DFT results

## Fe₄P₂Zr (P4₂/mnm)
PBEsol, harmonic, at constant volume results
remark: relaxed again to a volume 9% smaller than its try's
harmonic C_v(298 K) from PBEsol: 149.8 J/(mol K)

## C₄Hf₅Zr (C2/m)
PBEsol, harmonic, at constant volume results
harmonic C_v(298 K) from PBEsol: 199 J/(mol K)

## anti-Th3P4-type Bi₃La₄
PBEsol, harmonic, at constant volume results
harmonic C_v(298 K) from PBEsol: 172.2 J/(mol K)

## sulvanite-type Cu₃TaTe₄, element: Te
PBEsol, harmonic, at constant volume results
harmonic C_v(298 K) from PBEsol: 192.0 J/(mol K)

## GeLi₂PbS₄ (I4̄2m)
PBEsol, harmonic, at constant volume results
harmonic C_v(298 K) from PBEsol: 177.6 J/(mol K)

## NiSmTl (P6̄2m), element: Ni
PBEsol, harmonic, at constant volume results
harmonic C_v(298 K) from PBEsol: 73.2 J/(mol K)

## orthorhombic CaO₃Ti (Pnma)
PBEsol, harmonic, at constant volume results
harmonic C_v(298 K) from PBEsol: 98.5 J/(mol K)
experiment: heat capacity = 97.65 J/(mol K) (298 K)

## layered LiCoO2 (R-3m)
PBEsol, harmonic, at constant volume results
harmonic C_v(298 K) from PBEsol: 72.0 J/(mol K)
experiment: heat capacity = 71.56 J/(mol K) (298.15 K, adiabatic calorimetry)